We ran GW (G₀W₀@r2SCAN) on tin niobate [R3m] and found that its computed Eg^dir is 3.70 eV, its renormalisation factor Z at the valence-band maximum is 0.77, its Z(CBM) is 0.78, its computed band-gap energy (incl. SOC) is 3.68 eV and its computed min. direct gap (incl. SOC) is 3.68 eV. When SnNb2O6 (C2/c) is measured, the band gap is 2.3 eV.
We ran r2SCAN on SrYZn10 [Pmmm] and found that its interband imaginary permittivity ε″ at 3 eV is 18 and its interband imaginary permittivity ε″ at 5 eV is 5.3.
We ran r2SCAN+rVV10 on strontium perrhenate [P-3m1] and found that its shear modulus is 11.0 GPa, its Young's modulus E is 29.2 GPa, its Poisson's ratio is 0.33, its density is 5.40 g/cm3, its bulk modulus under hydrostatic loading is 23.5 GPa and its universal elastic anisotropy index is 73. Experiment gives SrRe2O8 (phase not stated) a density of 4.95 g/cm³.
When Ba5Si2N6(010) surface [P2_12_12_1] (Ba termination above Ba, N and N, from the bulk band edges) is calculated with HSE06 (remark: The ionisation energy lies outside the usual range, so it may be wrong), the E_vac − E_CBM is -0.77 eV.
We ran HSE06 on NiPt3P8 [R-3] and found that its computed bandgap energy is 0.63 eV.
We ran r2SCAN on PrB4 [P4/mbm] and found that its wavelength of the dip in reflectivity is 540 nm and its reflectance at the dip is 31 %.
When cubic spinel cadmium indate (external pressure of 8 GPa) is calculated with LDA, the computed bandgap energy is 1.13 eV.
We ran r2SCAN on Cu7GaAl4 [P-1] and found that its Cu 3d contribution to N(EF) in states per eV per Cu atom is 0.062, its Ga 4s contribution to N(EF) in states per eV per Ga atom is 0.041, its Ga 4p contribution to N(EF) in states per eV per Ga atom is 0.31 and its Al 3p contribution to N(EF) in states per eV per Al atom is 0.21.
When Fe3GaN [Pm-3m] is calculated with PET-OMAD-S (machine-learned potential) (remark: without LO-TO splitting), the highest optical phonon frequency at Γ is 608 cm-1.
When NiPd6Au2 [C2/m] is calculated with r2SCAN + SOC, the spin magnetisation is 0.22 T.
When Ba2LaInO5 [Cmc21] is calculated with r2SCAN (remark: signs depend on the cell's orientation), the second-harmonic generation coefficient d31 is -1.92 pm/V, the second-harmonic generation coefficient d32 is 1.00 pm/V and the second-harmonic generation coefficient d33 is -0.27 pm/V.
We ran HSE06 on ordered K0.5Na0.5TaO3 [P4/mmm] and found that its computed Eg^dir is 3.69 eV, its computed band-gap energy (incl. SOC) is 3.53 eV and its computed min. direct gap (incl. SOC) is 3.56 eV.
We ran r2SCAN with HSE06 band edges on Tm on Cu's site in Cu3PSe4 [I-42m] (site 2a at 0 0 0, in the growth that favours it most) (remark: further charges may be stable) and found that its defect formation energy of the +2 charge state for EF at the valence band edge is 1.77 eV, its defect formation energy of the +1 charge state for EF at the valence band edge is 2.33 eV and its defect formation energy of the 0 charge state for EF at the valence band edge is 2.79 eV.
We ran HSE06+BSE on K6OSe2 [P-3m1] (+4.5% shear, axes [1-100] and [0001]) and found that its Eb (lowest direct exciton) is 0.677 eV and its lowest bright exciton energy is 2.004 eV.
When Sc3P(100) surface [Pnma] (a half layer of Sc termination above Sc and, on the other side, a half layer of Sc termination above P) is calculated with r2SCAN, the averaged surface energy E_surf is 1.57 J m⁻² and the half the trace of the mean surface stress tensor (tensile positive) is 1.2 N/m.
We ran r2SCAN on the point defect Au_Cu (site 4 of 4) in RhPt4Cu7 [P-3m1] (3.57% Au substitution) and found that its D(E) averaged from about 0.4 eV below to about 0.4 eV above EF is 0.525 states/eV per atom.
When Mn3Zn2Ge5 [P3] is calculated with r2SCAN, the V/N is 17.3 Å³ per atom.
We ran PBEsol on the point defect O_N in YTaN2 [R-3m] (substitution level 1/14) and found that its D(E) averaged from about 0.4 eV below to about 0.4 eV above EF is 0.334 states/eV per atom.
When K2CuNiO4 [Fdd2] is calculated with r2SCAN+U, the mean atoms-in-molecules (AIM) charge on K is 0.87 e, the mean atoms-in-molecules (AIM) charge on Cu is 1.17 e, the mean atoms-in-molecules (AIM) charge on Ni is 1.30 e and the mean atoms-in-molecules (AIM) charge on O is -1.05 e.
We ran PBEsol+DMFT on LaCoSi2 [Cmcm] and found that its computed bandgap energy is 0.00 eV.
When an a-Ta0.7Al0.3O1.89N0.21/4H-SiC stack is calculated with r2SCAN with hybrid band edges (remark: a learned potential made the glass; this method failed a lab check: barrier for electrons), the conduction band offset (Ta0.7Al0.3O1.89N0.21 relative to 4H-SiC) is 0.271 eV.
We ran r2SCAN on Lu3ScSb4 [Pm-3m] (uniaxial strain ε = -1.5% along [111]) (remark: doubtful) and found that its extinction coefficient at 589 nm is 1.773.
We ran r2SCAN on Ta3NiB7 [Cmcm] and found that its V/N is 9.0 Å³ per atom.
When HgGeSe [Pmn2_1] is calculated with r2SCAN+rVV10, the VB1–VB2 splitting is 0.13 eV.